Calculations on ScTi2Co2 (space group I4/mmm) with DFT-r2SCAN (remark: metallic, and in good metals electrons carry most of the heat) yield a Pugh ratio (K/G) of 3.48, a longitudinal sound velocity vL of 5.94 km/s, a transverse wave speed cT of 2.71 km/s, an average sound velocity of 3.05 km/s, a Debye temperature θD of 362 K and a κph,min of 1.0 W/mK.
Calculations on La4Zr3O12 (space group P-1) with DFT-r2SCAN yield a Pugh ratio (K/G) of 2.32, a longitudinal sound velocity vL of 6.38 km/s, a transverse wave speed cT of 3.34 km/s, an average sound velocity of 3.73 km/s, a Debye temperature θD of 451 K and a κph,min of 1.2 W/mK.
Calculations on Hf2CrPt (space group P4/mmm) with DFT-r2SCAN (remark: metallic, and in good metals electrons carry most of the heat) yield a Pugh ratio (K/G) of 2.45, a longitudinal sound velocity vL of 4.16 km/s, a transverse wave speed cT of 2.14 km/s, an average sound velocity of 2.40 km/s, a Debye temperature θD of 276 K and a κph,min of 0.70 W/mK.
Calculations on Mg8Ag2In (space group Imm2) with DFT-r2SCAN (remark: metallic, and in good metals electrons carry most of the heat) yield a Pugh ratio (K/G) of 2.25, a longitudinal sound velocity vL of 4.55 km/s, a transverse wave speed cT of 2.40 km/s, an average sound velocity of 2.68 km/s, a Debye temperature θD of 289 K and a κph,min of 0.68 W/mK.
Calculations on Y5NiIr4 (space group P4/mmm) with DFT-r2SCAN (remark: metallic, and in good metals electrons carry most of the heat) yield a Pugh ratio (K/G) of 2.88, a longitudinal sound velocity vL of 4.15 km/s, a transverse wave speed cT of 2.02 km/s, an average sound velocity of 2.27 km/s, a Debye temperature θD of 250 K and a κph,min of 0.62 W/mK.
Calculations on Na3Nd(BO3)2 (space group P21/c) with DFT-r2SCAN yield a Pugh ratio (K/G) of 2.22, a longitudinal sound velocity vL of 5.41 km/s, a transverse wave speed cT of 2.87 km/s, an average sound velocity of 3.21 km/s, a Debye temperature θD of 414 K and a κph,min of 1.2 W/mK.
With DFT-r2SCAN, we obtain for BaMg5 (space group P6/mmm) (remark: metallic, and in good metals electrons carry most of the heat) a Pugh ratio (K/G) of 1.46, a longitudinal sound velocity vL of 4.77 km/s, a transverse wave speed cT of 2.85 km/s, an average sound velocity of 3.16 km/s, a Debye temperature θD of 305 K and a κph,min of 0.61 W/mK.
With DFT-r2SCAN, we obtain for Y4ScAg3 (space group Pmmm) (remark: metallic, and in good metals electrons carry most of the heat) a Pugh ratio (K/G) of 2.57, a longitudinal sound velocity vL of 3.93 km/s, a transverse wave speed cT of 1.99 km/s, an average sound velocity of 2.23 km/s, a Debye temperature θD of 228 K and a κph,min of 0.52 W/mK.
Calculations on Ta5VMo6 (space group Immm) with DFT-r2SCAN (remark: metallic, and in good metals electrons carry most of the heat) yield a Pugh ratio (K/G) of 3.12, a longitudinal sound velocity vL of 5.11 km/s, a transverse wave speed cT of 2.42 km/s, an average sound velocity of 2.73 km/s, a Debye temperature θD of 320 K and a κph,min of 0.86 W/mK.
With DFT-r2SCAN, we obtain for Sc3RhGa2AlGe2 (space group Amm2) (remark: metallic, and in good metals electrons carry most of the heat) a Pugh ratio (K/G) of 1.48, a longitudinal sound velocity vL of 6.02 km/s, a transverse wave speed cT of 3.59 km/s, an average sound velocity of 3.97 km/s, a Debye temperature θD of 458 K and a κph,min of 1.1 W/mK.
Calculations on Cd2TeSe (space group P3m1) with r2SCAN+rVV10 yield a Pugh ratio (K/G) of 3.54, a longitudinal sound velocity vL of 3.38 km/s, a transverse wave speed cT of 1.53 km/s, an average sound velocity of 1.72 km/s, a Debye temperature θD of 163 K and a κph,min of 0.36 W/mK.
Calculations on Y2ZrNi9 (space group R-3m) with DFT-r2SCAN (remark: metallic, and in good metals electrons carry most of the heat) yield a Pugh ratio (K/G) of 2.39, a longitudinal sound velocity vL of 5.47 km/s, a transverse wave speed cT of 2.84 km/s, an average sound velocity of 3.18 km/s, a Debye temperature θD of 395 K and a κph,min of 1.1 W/mK.
With r2SCAN+rVV10, we obtain for CsYbBr3 (space group Pm-3m) a Pugh ratio (K/G) of 1.74, a longitudinal sound velocity vL of 2.99 km/s, a transverse wave speed cT of 1.71 km/s, an average sound velocity of 1.90 km/s, a Debye temperature θD of 171 K and a κph,min of 0.33 W/mK.
With DFT-r2SCAN, we obtain for LaCo2GaN (space group Cmcm) (remark: metallic, and in good metals electrons carry most of the heat) a Pugh ratio (K/G) of 1.89, a longitudinal sound velocity vL of 5.21 km/s, a transverse wave speed cT of 2.90 km/s, an average sound velocity of 3.23 km/s, a Debye temperature θD of 391 K and a κph,min of 1.0 W/mK.
Calculations on Mn4(PO4)3 (space group Cc) with r2SCAN+U yield a Pugh ratio (K/G) of 3.09, a longitudinal sound velocity vL of 6.37 km/s, a transverse wave speed cT of 3.03 km/s, an average sound velocity of 3.41 km/s, a Debye temperature θD of 445 K and a κph,min of 1.3 W/mK.
With r2SCAN+rVV10, we obtain for Ca2GeSe3 (space group Immm) a Pugh ratio (K/G) of 1.56, a longitudinal sound velocity vL of 4.91 km/s, a transverse wave speed cT of 2.89 km/s, an average sound velocity of 3.20 km/s, a Debye temperature θD of 327 K and a κph,min of 0.70 W/mK.
With DFT-r2SCAN, we obtain for LaMn4Al8 (space group I4/mmm) (remark: metallic, and in good metals electrons carry most of the heat) a Pugh ratio (K/G) of 1.20, a longitudinal sound velocity vL of 6.41 km/s, a transverse wave speed cT of 4.02 km/s, an average sound velocity of 4.43 km/s, a Debye temperature θD of 521 K and a κph,min of 1.3 W/mK.
With r2SCAN+rVV10, we obtain for beta′-arsenic tritelluride a Pugh ratio (K/G) of 1.25, a longitudinal sound velocity vL of 2.91 km/s, a transverse wave speed cT of 1.81 km/s, an average sound velocity of 1.99 km/s, a Debye temperature θD of 194 K and a κph,min of 0.39 W/mK. Experimentally, As2Te3 (C2/m) has a transverse speed of sound of 1 km/s (single crystal) and a Debye temperature of 179 K (polycrystal, calorimetric, low-temperature specific heat). Experimentally, As2Te3 (amorphous) has a longitudinal speed of sound of 1.6 km/s (295 K, stress wave across film thickness, picosecond pump-probe).
With DFT-r2SCAN, we obtain for SrOs2P2 (space group I4/mmm) (remark: metallic, and in good metals electrons carry most of the heat) a Pugh ratio (K/G) of 1.98, a longitudinal sound velocity vL of 4.28 km/s, a transverse wave speed cT of 2.35 km/s, an average sound velocity of 2.62 km/s, a Debye temperature θD of 294 K and a κph,min of 0.71 W/mK.
With DFT-r2SCAN, we obtain for Sr2Al2Ge3 (space group C2/m) (remark: metallic, and in good metals electrons carry most of the heat) a Pugh ratio (K/G) of 1.58, a longitudinal sound velocity vL of 4.73 km/s, a transverse wave speed cT of 2.77 km/s, an average sound velocity of 3.08 km/s, a Debye temperature θD of 313 K and a κph,min of 0.67 W/mK.
With DFT-r2SCAN, we obtain for Ba2NiSn6 (space group P-3m1) (remark: metallic, and in good metals electrons carry most of the heat) a Pugh ratio (K/G) of 1.71, a longitudinal sound velocity vL of 2.95 km/s, a transverse wave speed cT of 1.69 km/s, an average sound velocity of 1.88 km/s, a Debye temperature θD of 181 K and a κph,min of 0.37 W/mK.
With r2SCAN+rVV10, we obtain for C28H26Cu2N6S4 (space group P-1) a Pugh ratio (K/G) of 2.65, a longitudinal sound velocity vL of 3.81 km/s, a transverse wave speed cT of 1.91 km/s, an average sound velocity of 2.14 km/s, a Debye temperature θD of 292 K and a κph,min of 0.89 W/mK.
With DFT-r2SCAN, we obtain for TmTc2 (space group P63/mmc) (remark: metallic, and in good metals electrons carry most of the heat) a Pugh ratio (K/G) of 11.7, a longitudinal sound velocity vL of 4.26 km/s, a transverse wave speed cT of 1.18 km/s, an average sound velocity of 1.35 km/s, a Debye temperature θD of 154 K and a κph,min of 0.54 W/mK.
Calculations on ScInIrO6 (space group P-31c) with DFT-r2SCAN yield a Pugh ratio (K/G) of 2.34, a longitudinal sound velocity vL of 6.14 km/s, a transverse wave speed cT of 3.20 km/s, an average sound velocity of 3.58 km/s, a Debye temperature θD of 468 K and a κph,min of 1.3 W/mK.
Calculations on LaCuF6 (space group R-3) with DFT-r2SCAN yield a Pugh ratio (K/G) of 1.57, a longitudinal sound velocity vL of 2.98 km/s, a transverse wave speed cT of 1.75 km/s, an average sound velocity of 1.94 km/s, a Debye temperature θD of 238 K and a κph,min of 0.61 W/mK.
Calculations on HfNiSi (space group Pnma) with DFT-r2SCAN (remark: metallic, and in good metals electrons carry most of the heat) yield a Pugh ratio (K/G) of 1.60, a longitudinal sound velocity vL of 5.76 km/s, a transverse wave speed cT of 3.36 km/s, an average sound velocity of 3.73 km/s, a Debye temperature θD of 456 K and a κph,min of 1.2 W/mK.
Calculations on Sc4Ni2Ru (space group R-3m) with DFT-r2SCAN (remark: metallic, and in good metals electrons carry most of the heat) yield a Pugh ratio (K/G) of 2.11, a longitudinal sound velocity vL of 5.45 km/s, a transverse wave speed cT of 2.93 km/s, an average sound velocity of 3.28 km/s, a Debye temperature θD of 374 K and a κph,min of 0.93 W/mK.
Calculations on Ge2Te3 (space group P-31m) with r2SCAN+rVV10 yield a Pugh ratio (K/G) of 2.42, a longitudinal sound velocity vL of 2.89 km/s, a transverse wave speed cT of 1.49 km/s, an average sound velocity of 1.67 km/s, a Debye temperature θD of 161 K and a κph,min of 0.34 W/mK.
With DFT-r2SCAN, we obtain for Sc6HfS8 (space group Fm-3m) (remark: metallic, and in good metals electrons carry most of the heat) a Pugh ratio (K/G) of 1.62, a longitudinal sound velocity vL of 6.41 km/s, a transverse wave speed cT of 3.73 km/s, an average sound velocity of 4.14 km/s, a Debye temperature θD of 465 K and a κph,min of 1.1 W/mK.
Calculations on Gd3Au7Sn3 (space group P63/m) with DFT-r2SCAN (remark: metallic, and in good metals electrons carry most of the heat) yield a Pugh ratio (K/G) of 3.90, a longitudinal sound velocity vL of 3.09 km/s, a transverse wave speed cT of 1.35 km/s, an average sound velocity of 1.53 km/s, a Debye temperature θD of 163 K and a κph,min of 0.42 W/mK.
Calculations on Zr5Si4 (space group P63/mcm) with DFT-r2SCAN (remark: metallic, and in good metals electrons carry most of the heat) yield a Pugh ratio (K/G) of 1.46, a longitudinal sound velocity vL of 6.73 km/s, a transverse wave speed cT of 4.03 km/s, an average sound velocity of 4.45 km/s, a Debye temperature θD of 502 K and a κph,min of 1.2 W/mK.
Calculations on YMgPt6 (space group P4/mmm) with DFT-r2SCAN (remark: metallic, and in good metals electrons carry most of the heat) yield a Pugh ratio (K/G) of 2.57, a longitudinal sound velocity vL of 4.24 km/s, a transverse wave speed cT of 2.15 km/s, an average sound velocity of 2.41 km/s, a Debye temperature θD of 283 K and a κph,min of 0.74 W/mK.